DFT results

Task: estimate the r2SCAN+rVV10 result for trigonal Cd3Te2S [P3m1] (for T = 300 K).
Answer: lattice contribution to the thermal conductivity 3.1 W/m·K, isotopically pure lattice thermal conductivity 3.1 W/m·K, κL at 100 nm grain size 1.7 W/m·K, phonon thermal diffusivity Dph 2.4 mm²/s, constant-volume heat capacity 1.28 MJ/(m³ K) and heat-capacity-weighted phonon–phonon linewidth in per cent of frequency 3.0

Task: estimate the r2SCAN meta-GGA result for tetragonal TbFeSi [P4/nmm].
Answer: shear modulus of elasticity 48 GPa and Young's modulus (Y) 123 GPa

Task: estimate the r2SCAN+U shifted to the HSE06 gap result for tetragonal CrTiTaO6 [P4_2nm].
Answer: direct absorption edge (α = 1 μm⁻¹) 3.79 eV, theoretical onset–gap separation (E_onset − E_gap) 0.22 eV, direct absorption edge (α = 10 μm⁻¹) 4.04 eV, direct contribution to the absorption coefficient at 589 nm 0.00 per μm and ideal PCE at 0.5 μm absorber thickness (direct transitions only) 0.3 %

Q: What does HSE06 hybrid DFT give for trigonal Ba2Li6In [P-3m1] (-1.5% strain applied along the [0001] axis)?
A: The theoretical energy band gap is 0.00 eV.

Q: What does r2SCAN+rVV10 give for hexagonal ZnO (10-10) on a hexagonal BeO (0001)A substrate?
A: The interface separation energy is 1.52 J m-2, the minimum distance across the interface d_min is 1.63 Å and the interface dipole Δ is 0.739 eV.

Task: estimate the r2SCAN meta-GGA result for tetragonal Zr3TiO8 [I-42m] (remark: signs depend on the cell's orientation).
Answer: r41 (electronic contribution) 0.05 pm/V and r63 (electronic contribution) 0.05 pm/V

Task: estimate the r2SCAN+D3(BJ) result for monoclinic C10H10Cl4N2Pt [C2/m] (6 GPa).
Answer: mean atomic volume 9.6 Å3/atom
In the lab, C10H10Cl4N2Pt (C2/m) at ambient pressure shows a volume of 11.74 Å³/atom (173 K, diffraction).

Q: What does r2SCAN with HSE06 band edges give for Zn vacancy in kesterite Cu2ZnSnSe4 [I-4] (remark: further charges may be stable)?
A: The transition level ε(1−/0) measured from the VBM is 0.03 eV, the transition level ε(1−/0) measured down from the CBM is 0.75 eV, the transition level ε(2−/1−) measured from the VBM is 0.11 eV and the transition level ε(2−/1−) measured down from the CBM is 0.67 eV.

Task: estimate the r2SCAN+rVV10 result for P-31m Ta2N(0001) on I4/mmm Pa(110).
Answer: interface separation energy 4.69 J m-2, minimum distance across the interface d_min 3.01 Å and contact potential 1.21 eV

Q: What does r2SCAN+rVV10 give for triclinic C12H11N5O6S [P-1]?
A: The average Bader volume of C is 9.2 Å^3, the average Bader volume of H is 5.2 Å^3, the average Bader volume of O is 16.2 Å^3, the average Bader volume of N is 12.4 Å^3 and the average Bader volume of S is 5.5 Å^3.

Task: estimate the r2SCAN+rVV10 with HSE06 band edges result for an antimony antisite on the sulfur site in monoclinic YSbS3 [P2_1/m] (2e Wyckoff site, (x, y, z) = (0.46, 0.25, 0.33)).
Answer: zero-phonon line for electron capture in charge state 0 0.77 eV, lattice relaxation energy for electron capture by the 0 charge state 0.68 eV, mean energy of the phonons coupled to electron capture by a center of charge 0 11 meV, lower limit on the Huang–Rhys factor for electron capture by a center of charge 0 59.2 and classical barrier for nonradiative electron capture in the 0 charge state 0.00 eV

Q: What does r2SCAN meta-GGA give for HfZr2Rh2CuAl3 [Amm2]?
A: The bare conduction-electron plasma energy Ep is 3.37 eV, the lowest of the three principal unscreened plasma energies is 1.70 eV, the lowest plasmon energy ħω_pl is 16.53 eV, the total solar absorptance of an opaque surface is 41 %, the VLT (10 nm film) is 18 % and the bandwidth of hyperbolic dispersion is 0.35 eV.